orthorhombic indium vanadate was studied in PET-MAD-S 1.6+D3(BJ) (machine-learned potential), where its volume per atom equals 13.4 Å³/atom. Measurements on it find a volume of 13.53 Å³/atom (diffraction). Within r2SCAN+rVV10, neutral Va_Cu in K2CuVTe4 (space group Fddd) (under copper-rich conditions) is found to have a formation energy E_f of 0.80 eV. Within r2SCAN with HSE06 band edges, Li_i in alpha-PbO2-type germania (Δμ at the growth limit of lowest defect ΔHf) is found to have a ΔHf (EF = E_VBM + Eg/2) of 0.24 eV. Within HSE12s, ordered Fe3Ga0.5Al0.5 (space group P4/mmm) is found to have a density of states N(E) averaged over approximately EF ± 0.2 eV of 0.418 states/eV per atom, an electron spin polarization in an energy window around EF of -39.11 % and a largest local spin magnetic moment μ_spin of 3.264 Bohr magnetons. Within r²SCAN, Mo2GaC MAX phase is found to have a magnetization M of 0.00 μB per atom. Within r2SCAN+SOC, AgCuHfSe3 (space group Cmcm) is found to have a magnitude of the valence-band spin splitting of 0.00 meV, a valence-band spin-splitting strength αv of 0.00 eV Å, a spin splitting ΔCB of 0.00 meV and a linear spin-splitting coefficient of the conduction band of 0.00 eV Å. InBiTe2 (space group Cm) was studied in GGA-PBEsol, where its lattice parameter a equals 7.574 Å, its b lattice parameter equals 4.382 Å, its c equals 8.374 Å, its calculated density equals 7.259 g/cc, its average nearest-neighbor distance ⟨dNN⟩ equals 3.169 Å and its mean Te–neighbor distance (6 nearest neighbors) equals 3.222 Å. amorphous Ge–Se (18 at.% Ge and 82 at.% Se) was studied in r2SCAN with HSE06's shift (remark: a learned potential made the glass), where its refractive index at 1550 nm equals 2.509. L21 Cu2TiIn (111) (outermost layer a half layer of In, subsurface Cu) was studied in r²SCAN, where its electron work function equals 4.59 eV. Within r²SCAN, Ce2Pd9Sb3 (space group Cmcm) is found to have a formation energy per atom of -0.74 eV/atom. Within GGA-PBEsol, FeCo2Ni (space group P4/mmm) (on the lattice of WCo2Ni) is found to have a C12 of 107.8 GPa, a C13 of 147.6 GPa, a C33 of 209.1 GPa, a C44 of 140.1 GPa, a largest local spin magnetic moment μ_spin of 2.672 Bohr magnetons and a Poisson's ratio (Voigt–Reuss–Hill average) of 0.292. Within r2SCAN+rVV10, LiLaSb2 (space group P4/nmm) is found to have a volume per atom of 26.5 Å³/atom. La6YAg5 (space group Cmmm) was studied in r²SCAN, where its La–Ag nearest-neighbor distance equals 3.18 Å and its La–Y nearest-neighbor distance equals 3.44 Å. La2YSn7 (space group Cmmm) was studied in r²SCAN, where its volume per atom equals 28.3 Å³/atom. Within HSE06+D3, SbGaS3 (space group R3m) is found to have a volume per atom of 21.5 Å³/atom. Within r2SCAN+rVV10, SrLaY2Se4 (space group P2/m) is found to have an Y–Se nearest-neighbor distance of 2.89 Å, a Sr–Se nearest-neighbor distance of 3.03 Å and a La–Se nearest-neighbor distance of 3.04 Å. Within r²SCAN, Y2BiO2 (space group I4/mmm) (+2.4% (100) biaxial strain) is found to have a volume per atom of 20.7 Å³/atom. C3H5NO2SZn (space group P212121) was studied in r2SCAN+rVV10 and r2SCAN, where its Raman shift Δν̃ of the most intense peak equals 3065 cm^-1, its percent of the area under the Raman spectrum due to the strongest band equals 12, its scattering efficiency of the strongest Raman line equals 100 ×10⁻⁹ per cm per sr, its total Raman efficiency S_tot equals 870 ×10⁻⁹ per cm per sr and its mean ε∞ equals 3.19. Hf3TiN4 (space group I4/mmm) (spin-orbit: if heavy) was studied in Eliashberg theory (on r2SCAN's linear response, with PBEsol's spin-orbit correction), where its Tc from the isotropic Eliashberg equations using r2SCAN with any SOC correction applied equals 15.4 K, its Tc (anisotropic Eliashberg, r2SCAN, any SOC correction included) equals 15.6 K, its electron-phonon coupling strength from r²SCAN with any correction for spin-orbit interaction equals 1.03, its Allen-Dynes logarithmic average frequency ωln (r2SCAN, any SOC correction included) equals 22.1 meV, its electronic heat capacity coefficient calculated with r2SCAN, after any correction for spin-orbit interaction equals 13.29 mJ/(mol K²) and its clean-limit λL (r2SCAN, SOC-corrected where applicable) equals 36 nm. Within r2SCAN+U, Co2ScSbO6 (space group R3) is found to have a C11 of 316 GPa, a C12 of 151 GPa, a C13 of 125 GPa, a C33 of 271 GPa, a C44 of 84.8 GPa and a C14 of -2.2 GPa. Within r2SCAN+rVV10, Ba3Mn2S6 (space group I4/mmm) (calculated at 300 K) (remark: metallic, and in good metals electrons carry most of the heat; the lattice part leaves out scattering by electrons, so may be too high) is found to have a lattice thermal conductivity κL of an individual 100 nm crystallite along the a axis of 1.9 W m⁻¹ K⁻¹, a phonon thermal conductivity in the b direction inside one 100 nm grain of 1.9 W m⁻¹ K⁻¹ and a lattice thermal conductivity along the c axis within a single 100 nm grain of 0.84 W m⁻¹ K⁻¹. La5RuGa2 (space group Pbam) was studied in r²SCAN, where its number of electrons in occupied 5d states per La atom equals 2.1, its occupied La 5d band center relative to the Fermi level equals -1.45 eV, its number of electrons in occupied 4f states per La atom equals 0.2, its occupied La 4f band center relative to the Fermi level equals -1.24 eV, its number of electrons in occupied 4d states per Ru atom equals 7.4 and its occupied Ru 4d band center relative to the Fermi level equals -2.15 eV. Within r²SCAN, Ti3Ge (space group Pmmn) is found to have a perceptual lightness L* of 78, a CIE 1976 a* coordinate of -1, a b* of 4 and a chroma C* of 4. Within r²SCAN, Eu2SiO3Cl2 (space group I4/m) is found to have an rms vibrational amplitude of europium along a single axis at T = 0 K of 0.038 Å, an rms vibrational amplitude of silicon along a single axis at T = 0 K of 0.041 Å, an rms vibrational amplitude of oxygen along a single axis at T = 0 K of 0.058 Å and an rms vibrational amplitude of chlorine along a single axis at T = 0 K of 0.064 Å. Within PET-OMat-S (machine-learned potential), HfTiCu4In2 (space group P4/mmm) is found to have a bulk modulus B0 of 117 GPa. Within r²SCAN, nickel monoboride (space group Pnma) is found to have a shear modulus of elasticity of 122 GPa, a Young's modulus E of 319 GPa, a lateral contraction ratio ν of 0.31, a calculated density of 7.28 g/cc, an inverse volume compressibility of 274 GPa and an elastic anisotropy (universal index) of 0.10. In experiments on NiB (CrB type, Cmcm), the density is 7.13 g/cm³. rhenium tetrabromide (space group C2/m) was studied in r2SCAN+rVV10, where its calculated Eg^dir equals 1.14 eV and its calculated band gap with SOC equals 0.87 eV. Within PET-MAD-S 1.6 (machine-learned potential), Fr2BaPbF6 (space group R3) is found to have a bulk modulus B0 of 36 GPa. Cs3TaTe4 (110) (space group Pnma) was studied in r2SCAN+rVV10, where its surface energy equals 0.24 J m⁻². TiTa2W2Mo4 (space group C2/m) was studied in r²SCAN, where its formation energy per atom equals -0.14 eV/atom. Ba2Sc2(B2O5)(BO3)2 (101) (space group C2/c) (outermost layer a half layer of ScO2, subsurface BO) was studied in r²SCAN, where its ESS − EV (filled surface states) equals 0.59 eV and its direction-averaged surface stress (tensile positive) equals 0.9 N/m. La2CoGaSn (space group P4/mmm) was studied in r²SCAN, where its tin 5p density of states at the Fermi energy per eV per tin atom equals 0.60.